Hf3Ti3CoSeS [P-6], +1.6% biaxial strain in the (0001) plane, other dimensions held; PBEsol+DMFT; Sommerfeld coefficient γ: 15.804 mJ/(mol K²)
VTiNbS6 [R3], with the lattice vectors of VHfNbS6; PBEsol+DMFT; Sommerfeld coefficient γ: 48.519 mJ/(mol K²)
Ti3AlC4 [Pm-3m]; DFT-r2SCAN; 50 K vibrational entropy: 1.6 J/(mol K); 100 K vibrational entropy: 13.6 J/(mol K); 200 K vibrational entropy: 60.0 J/(mol K); 298 K vibrational entropy: 108.8 J/(mol K); 600 K vibrational entropy: 223.2 J/(mol K); 1000 K vibrational entropy: 319.2 J/(mol K)
ZrFe4Si2 [Pnnm]; DFT-r2SCAN; CV at 50 K: 23.1 J/(mol K); CV at 100 K: 77.0 J/(mol K); CV at 200 K: 134.4 J/(mol K); CV at 298 K: 154.0 J/(mol K); CV at 600 K: 169.4 J/(mol K); CV at 1000 K: 172.9 J/(mol K)
Sc4C2BiAs [P-6m2]; DFT-r2SCAN; distance to the convex hull: 47 meV atom⁻¹; crystal binding energy relative to isolated atoms: 5.45 eV per atom; N(EF): 0.26 per eV per atom; bare electronic specific heat coefficient γ: 4.88 mJ/(mol K²); mass per unit volume: 5.73 g/cm^3; heat of formation with spin-orbit effects included: -0.885 eV per atom
ZrTiZn2 [P4/mmm]; DFT-r2SCAN; distance to the convex hull: 19 meV atom⁻¹; crystal binding energy relative to isolated atoms: 3.60 eV per atom; N(EF): 0.18 per eV per atom; bare electronic specific heat coefficient γ: 1.76 mJ/(mol K²); mass per unit volume: 6.69 g/cm^3
Hf3Ru4Zn [P4/mmm]; DFT-r2SCAN; distance to the convex hull: 20 meV atom⁻¹; crystal binding energy relative to isolated atoms: 6.38 eV per atom; N(EF): 0.41 per eV per atom; bare electronic specific heat coefficient γ: 7.76 mJ/(mol K²); mass per unit volume: 13.06 g/cm^3; heat of formation with spin-orbit effects included: -0.664 eV per atom
CsCl-type nickel monoaluminide (NiAl); PBEsol+DMFT; Sommerfeld coefficient γ: 2.006 mJ/(mol K²)
Ti9Cr4Ni [P63/mmc]; DFT-r2SCAN; distance to the convex hull: 57 meV atom⁻¹; crystal binding energy relative to isolated atoms: 4.34 eV per atom; N(EF): 0.95 per eV per atom; bare electronic specific heat coefficient γ: 31.2 mJ/(mol K²); mass per unit volume: 5.30 g/cm^3
Ag2CdSiTe2Se2 [Fmm2]; r²SCAN+rVV10; 50 K vibrational entropy: 79.2 J/(mol K); 100 K vibrational entropy: 162.4 J/(mol K); 200 K vibrational entropy: 276.0 J/(mol K); 298 K vibrational entropy: 349.6 J/(mol K); 600 K vibrational entropy: 485.6 J/(mol K); 1000 K vibrational entropy: 586.4 J/(mol K)
YRh6Si4 [P-6m2]; DFT-r2SCAN; distance to the convex hull: 0.0 meV atom⁻¹; crystal binding energy relative to isolated atoms: 6.09 eV per atom; N(EF): 0.33 per eV per atom; bare electronic specific heat coefficient γ: 8.5 mJ/(mol K²); mass per unit volume: 8.60 g/cm^3
Sr2Pd3AgAs4 [P-4m2]; DFT-r2SCAN; distance to the convex hull: 21 meV atom⁻¹; crystal binding energy relative to isolated atoms: 3.79 eV per atom; N(EF): 0.30 per eV per atom; bare electronic specific heat coefficient γ: 7.0 mJ/(mol K²); mass per unit volume: 7.32 g/cm^3
MoAu3Te4 [P-43m], with the lattice vectors of MoCu3Te4; PBEsol+DMFT; Sommerfeld coefficient γ: 32.048 mJ/(mol K²)
Tl2In2Se3 [P21/c]; a learned potential, quasi-harmonic to first order, at constant pressure, without any electrons' part, on a structure that the potential relaxed and DFT didn't; constant-pressure heat capacity at room temperature from a machine-learning potential: 172.9 J/(mol K)
Sr4SiSe2 [C2/m]; PET-MAD, harmonic, on a structure that the potential relaxed and DFT didn't; edge ratio ν_high/ν_low of the lowest-lying vibrational band gap predicted by an ML potential (1 for a gapless spectrum): 1; zero-point energy from a machine-learned potential: 22.0 meV atom⁻¹; vibrational entropy at 298 K by a learned potential: 290.5 J/(mol K)
bismuth selenobromide (BiSeBr) [Pnma]; r²SCAN+rVV10; CV at 50 K: 40.2 J/(mol K); CV at 100 K: 61.2 J/(mol K); CV at 200 K: 70.8 J/(mol K); CV at 298 K: 72.9 J/(mol K); CV at 600 K: 74.4 J/(mol K); CV at 1000 K: 74.7 J/(mol K)
PdSn4 [Ccce], spin-orbit: if heavy; Eliashberg theory (on r²SCAN's linear response, with PBEsol's spin-orbit correction); Tc from the isotropic Eliashberg equations using r2SCAN with any SOC correction applied: 0.7 K; superconducting transition temperature from anisotropic Eliashberg theory in r2SCAN, including any correction for spin-orbit coupling: 0.9 K; electron-phonon coupling strength from r²SCAN with any correction for spin-orbit interaction: 0.52; r2SCAN logarithmically averaged phonon energy ħω_log, with the spin-orbit coupling correction if any: 8.5 meV; Sommerfeld coefficient γ (r2SCAN, SOC-corrected where applicable): 5.44 mJ/(mol K²); clean-limit λL (r2SCAN, SOC-corrected where applicable): 56 nm [expt.: PdSn4 (Aea2): Sommerfeld coefficient = 7 mJ/(mol K²) (at low temperatures, by relaxation calorimetry, on a single crystal)]
olivine-type CaYGaO4; DFT-r2SCAN; CV at 50 K: 17.5 J/(mol K); CV at 100 K: 55.3 J/(mol K); CV at 200 K: 110.6 J/(mol K); CV at 298 K: 137.2 J/(mol K); CV at 600 K: 163.1 J/(mol K); CV at 1000 K: 170.1 J/(mol K)
CrNbF6 [P-1]; r²SCAN+U; 50 K vibrational entropy: 22.4 J/(mol K); 100 K vibrational entropy: 68.0 J/(mol K); 200 K vibrational entropy: 149.6 J/(mol K); 298 K vibrational entropy: 212.0 J/(mol K); 600 K vibrational entropy: 338.4 J/(mol K); 1000 K vibrational entropy: 437.6 J/(mol K)
Ta2NbGa2 [P4/mbm]; PBEsol+DMFT; Sommerfeld coefficient γ: 4.240 mJ/(mol K²)
YCoIn5 [P4/mmm]; r²SCAN+DMFT at 600 K with a fixed double counting; magnetic-ion contribution to the states at the poorer edge of the DMFT gap (0 if there is no gap or a wide band sets it): 0.00 %; electronic heat capacity coefficient by DMFT: 6.23 mJ/(mol K²)
Nb2MnFeIr2Al2 [P-4m2], (001)-plane biaxial strain: +0.75%; PBEsol+DMFT; Sommerfeld coefficient γ: 36.504 mJ/(mol K²)
silver indium sulfide (AgInS2) [Pna21]; r²SCAN, harmonic; high-to-low edge ratio of the lowest-lying vibrational band gap at the r2SCAN level (1 if no gap opens): 1.48; vibrational zero-point energy at the r²SCAN level: 31.7 meV atom⁻¹; r²SCAN-calculated S_vib at 298 K: 151.6 J/(mol K)
BiIrSe [P213]; DFT-r2SCAN; 50 K vibrational entropy: 11.1 J/(mol K); 100 K vibrational entropy: 37.5 J/(mol K); 200 K vibrational entropy: 79.5 J/(mol K); 298 K vibrational entropy: 107.4 J/(mol K); 600 K vibrational entropy: 158.4 J/(mol K); 1000 K vibrational entropy: 196.2 J/(mol K)